First-principles data

compound & symmetry & case & experiment & theory & result \\
\hline
Rb$_{2}$AgAsS$_{4}$ & P$\bar{1}$ & - & - & r2SCAN & bulk modulus 18 GPa \\
SrMgGe$_{2}$O$_{6}$ & C2/c & - & - & r2SCAN & rms displacement along one axis at 298 K (Sr) 0.082 Å; rms displacement along one axis at 298 K (Mg) 0.076 Å; rms displacement along one axis at 298 K (Ge) 0.066 Å; rms displacement along one axis at 298 K (O) 0.085 Å \\
Rh$_{2}$PdPt$_{3}$ & P4/mmm & - & - & r2SCAN & resistivity times mean free path along worst axis 7.94 ×10⁻¹⁶ Ω m² \\
magnesium orthotellurate & P2$_{1}$/c & - & - & r2SCAN & hole mass (along b) 4.1 m_e; hole mass (at 22° from the normal to the bc plane) 5.4 m_e; hole mass (at 3° from [10−1]) 11 m_e \\
Na$_{2}$Cr$_{2}$TiS$_{6}$ & C2/m & temperature: 600 K & - & r2SCAN & lattice thermal conductivity (a) 2.3 W/(m K); lattice thermal conductivity (b) 2.0 W/(m K); lattice thermal conductivity (c) 0.86 W/(m K) \\
Ta$_{2}$Se$_{3}$ & P2$_{1}$/m & (110) facet, 8.9 Å thick film & - & MACE-MPA-0 (machine-learned potential) & surface energy 0.99 J/m² \\
NaZr$_{2}$VF$_{11}$ & C2/m & - & - & HSE06 & electronic permittivity 2.20; refractive index 1.48; birefringence 0.013; reflectance below the gap 0.038; electronic polarisability 14.9 Å³ per formula unit \\
Mn$_{2}$TeS$_{6}$ & C2/m & - & - & HSE06 & calculated band gap 0.23 eV \\
Y$_{3}$NiCd$_{2}$ & P$\bar{3}$m1 & - & - & PBEsol & formation energy -0.32 eV per atom \\
SrGeN$_{2}$ & Pbca & - & - & r2SCAN shifted to the HSE06 gap & onset of direct absorption at 1 per μm 4.04 eV; calculated onset above band gap 0.16 eV; onset of direct absorption at 10 per μm 4.87 eV; direct absorption at 589 nm 0.00 per μm; efficiency of an ideal solar cell 0.5 μm thick by direct absorption 0.0 % \\
Cu$_{2}$InSe$_{2}$S & Cc & - & - & r2SCAN & mean Bader charge (Cu) 0.52 e; mean Bader charge (In) 1.15 e; mean Bader charge (Se) -0.69 e; mean Bader charge (S) -0.82 e \\
SrFe(AsO4)2 & C2/m & - & - & r2SCAN+U & field gradient Vzz (Sr) -9.73 ×10²¹ V/m²; field gradient's asymmetry (Sr) 0.21; quadrupole coupling size (Sr) 71.7 MHz; highest NQR line (Sr) 11.9 MHz; field gradient Vzz (Fe) 1.35 ×10²¹ V/m²; field gradient's asymmetry (Fe) 0.49 \\
Ba$_{3}$Ag$_{2}$Ga$_{9}$ & Immm & - & - & r2SCAN & volume 22.9 Å³ per atom \\
BaLaReN$_{4}$ & P2$_{1}$/m & - & - & r2SCAN shifted to the HSE06 gap & onset of direct absorption at 1 per μm 3.38 eV; calculated onset above band gap 0.12 eV; onset of direct absorption at 10 per μm 3.84 eV; direct absorption at 589 nm 0.00 per μm; efficiency of an ideal solar cell 0.5 μm thick by direct absorption 1.9 % \\
C$_{5}$H$_{11}$NO$_{2}$ & P2$_{1}$/c & - & volume = 8.79 Å³/atom (100 K, diffraction) & r2SCAN+rVV10 & volume 8.1 Å³ per atom \\
Sc$_{6}$AuC$_{4}$ & Cmcm & - & - & r2SCAN & mean Bader basin volume (Sc) 10.5 Å³; mean Bader basin volume (Au) 31.2 Å³; mean Bader basin volume (C) 18.7 Å³ \\
Ge$_{5}$AsTe$_{4}$ & I4/mmm & - & - & r2SCAN+rVV10 & volume 24.8 Å³ per atom \\
FeNb4S8 & P63/mmc & - & - & r2SCAN & mean Bader basin volume (Fe) 10.1 Å³; mean Bader basin volume (Nb) 13.0 Å³; mean Bader basin volume (S) 21.7 Å³ \\
scheelite-type lutetium orthoarsenate & - & - & - & PBEsol & lowest optical phonon at the zone centre (negative if imaginary) 117.8 cm⁻¹; mean electronic relative permittivity 4.165; long-wavelength refractive index (mean over directions) 2.041; birefringence (extraordinary less ordinary index) -0.050 \\
SnTe2 & R-3m & sheet, 2 layers & - & rev-vdW-DF2 & cleavage energy 0.43 J/m² \\
In$_{2}$Sn$_{5}$Bi$_{2}$ & C2/m & - & - & HSE06 & calculated band gap with spin-orbit coupling 0.00 eV \\
Ag3AuSeS & I213 & Au vacancy & - & r2SCAN with HSE06 band edges & transition level above valence band (+1/-1) 0.31 eV; transition level below conduction band (+1/-1) 0.70 eV \\
V3O5 & P2/c & - & density = 4.73 g/cm³ & r2SCAN+U & energy above hull 0.0 meV/atom; density 4.69 g/cm³ \\
C$_{8}$H$_{12}$FeN$_{2}$O$_{4}$S & Pmc2$_{1}$ & - & - & r2SCAN+rVV10 & electrons per atom (filled shells, C 2p) 2.7; band centre from the valence band top (filled shells, C 2p) -6.37 eV; electrons per atom (filled shells, O 2p) 4.7; band centre from the valence band top (filled shells, O 2p) -5.92 eV; electrons per atom (filled shells, S 3p) 1.2; band centre from the valence band top (filled shells, S 3p) -9.29 eV \\
WCr$_{2}$Ni$_{9}$ & P4/mmm & - & - & r2SCAN & states at the Fermi level 0.82 per eV per atom \\
Cu$_{3}$GaIr$_{4}$Os$_{2}$Ta$_{2}$S$_{16}$ & I$\bar{4}$2m & - & - & HSE06 & calculated least direct gap 1.13 eV; calculated band gap with spin-orbit coupling 1.04 eV; density 7.75 g/cm³; energy above competing phases 86 meV/atom \\
IrSe$_{2}$F & C2/m & temperature: 600 K & - & r2SCAN & frequency below which heat is carried in 100 nm grains (50%) 66 cm-1; frequency below which heat is carried in 100 nm grains (90%) 131 cm-1 \\
Ag4Zn3In & Immm & - & - & r2SCAN & plasma frequency 7.26 eV; rms Fermi velocity 12.4 ×10⁵ m/s; resistivity times mean free path 12.1 ×10⁻¹⁶ Ω m²; lowest plasma frequency 6.34 eV; highest plasma frequency 7.83 eV; resistivity times mean free path along best axis 10.5 ×10⁻¹⁶ Ω m² \\
SnZnTe$_{2}$ & P3m1 & - & - & HISS+SOC & calculated band gap 0.48 eV \\
Ca$_{3}$Cu$_{2}$Zn$_{2}$P$_{4}$ & P$\bar{3}$m1 & - & - & r2SCAN & mean phonon frequency 197 cm-1; Debye temperature of the mean phonon frequency 378 K; widest phonon gap 0 cm-1; zero point energy 36.6 meV/atom; isochoric specific heat at 298 K 0.502 J/(g K) \\
Ca$_{2}$LaAgF$_{8}$ & I4/mmm & - & - & PBEsol & formation energy -3.48 eV per atom \\
Au6GeBi2 & P-3m1 & - & - & PET-OMAD-S (machine-learned potential) & formation energy 0.00 eV per atom \\